Calculated properties

Task: estimate the r2SCAN+rVV10 result for K2PdBr6 [#148].
Answer: density ρ 4.19 g/cm³ and cohesive energy of the solid 2.80 eV/atom

In the lab, ZnO (P63mc) shows a volume of 11.80 Å³/atom (diffraction).
Task: estimate the DFT-r2SCAN result for ZnO [P42/mnm].
Answer: volume 12.4 Å3/atom

Task: estimate the G0W0@HSE06 result for K3Au3Bi2 [R-3m] (start: HSE06).
Answer: lowest direct HSE06+G0W0 bandgap 1.45 eV and smallest vertical gap relative to the band gap E_g, both from HSE06-based G₀W₀ 0.03 eV

As measured, LaAl2 (Fd-3m) has a density of 4.74 g/cm³ (X-ray density).
Task: estimate the DFT-r2SCAN result for LaAl2 [#141].
Answer: density ρ 4.16 g/cm³, E_compound − E_competing phases 38 meV per atom, cohesive energy of the solid 4.21 eV/atom and electronic density of states at the Fermi level N(E_F) 0.70 per eV per atom

Task: estimate the DFT-r2SCAN result for As2PTe3I3 [#157].
Answer: m*_DOS,e 1.96 m₀, effective electron mass m_n* in the direction of lowest mass 0.40 m₀, largest principal value of the conduction-band effective mass tensor 0.65 m₀, energy separation to the next conduction band at the CBM 0.66 eV, valence-band DOS effective mass 2.69 m₀ and hole effective mass in the lightest direction 0.49 m₀

Task: estimate the DFT (LDA) result for Pb(PF6)F [#2].
Answer: computed E_gap 5.61 eV

Q: What does DFT-PBEsol give for ordered Ba0.5Ca0.5S [#123]?
A: The G_VRH is 30.72 GPa, the isotropic Young's modulus in the Voigt–Reuss–Hill (VRH) scheme is 77.02 GPa, the highest zone-center phonon frequency of the computed cell is 246.7 cm⁻¹, the formation energy referenced to the Fm-3m phases of CaS and BaS is 119.0 meV per atom, the Poisson's ratio (Hill) is 0.254 and the polycrystalline P-wave velocity is 5.067 km s⁻¹.

Q: What does r2SCAN, of the electrons alone, at long wavelengths give for RbBr3 [#10]?
A: The refractive index anisotropy (Δn) is 2.578 and the refractive index n is 2.647.

Task: estimate the DFT (LDA) result for a sheet of GeBiSbSe4 [#160] (1 layer).
Answer: cleavage energy E_cl 0.37 J/m2

Task: estimate the DFT-HSE06 result for cubic perovskite RbHgF3.
Answer: computed E_gap 2.33 eV

Task: estimate the DFT-r2SCAN result for CsLaHg2Cd2 [#194].
Answer: magnetic moment 0.00 Bohr magnetons per atom

Task: estimate the DFT-r2SCAN result for Y3Pd2 [#148].
Answer: density ρ 6.50 g/cm³, E_compound − E_competing phases 10 meV per atom, cohesive energy of the solid 4.84 eV/atom and electronic density of states at the Fermi level N(E_F) 1.03 per eV per atom

Task: estimate the r2SCAN+rVV10 result for UMnSiN [#129].
Answer: density ρ 9.00 g/cm³, cohesive energy of the solid 5.67 eV/atom and electronic density of states at the Fermi level N(E_F) 0.596 per eV per atom

Q: What does DFT-HSE06 give for FeGeO3 [#2]?
A: The computed smallest direct gap is 2.71 eV.

Experimentally, CdTe (zincblende, F-43m) at ambient pressure has a band gap of 1.56 eV (300 K).
Task: estimate the PBE0 result for CdTe (at 1 GPa).
Answer: computed E_g^dir 2.174 eV

Task: estimate the DFT-PBEsol result for B2NP [#115] (remark: doubtful: the gap is so narrow that the bands may be inverted).
Answer: directionally averaged hole effective mass (harmonic mean) 0.245 m₀

In experiments on BaGeOS2 (orthorhombic), the band gap is 4.43 eV.
Q: What does DFT-HSE06 give for BaGeOS2 [#40]?
A: The computed E_gap is 4.06 eV.

Q: What does DFT-r2SCAN give for MnInAs [#129]?
A: The density ρ is 5.70 g/cm³, the cohesive energy of the solid is 3.05 eV/atom and the electronic density of states at the Fermi level N(E_F) is 0.20 per eV per atom.

Task: estimate the r2SCAN+rVV10 result for AgAl2AsSe2 [#119].
Answer: magnetic moment 0.00 Bohr magnetons per atom

Task: estimate the r2SCAN+rVV10 result for GaGeAsSe [#164].
Answer: density ρ 5.03 g/cm³ and cohesive energy of the solid 3.56 eV/atom

Task: estimate the DFT-r2SCAN result for Mn4Ni4PtZn [#166].
Answer: magnetic moment 1.94 Bohr magnetons per atom

Task: estimate the DFT-PBE result for CsH4IF4 [#121].
Answer: density ρ 2.03 g/cm³, E_compound − E_competing phases 24 meV per atom and cohesive energy of the solid 3.14 eV/atom

Q: What does DFT-r2SCAN give for LiHf2PTe2 [P-3m1]?
A: The volume is 22.2 Å3/atom.

Q: What does DFT-PBEsol give for hexagonal K3Sb?
A: The lowest Γ-point phonon frequency excluding acoustic modes (imaginary reported as negative) is 36.89 cm⁻¹.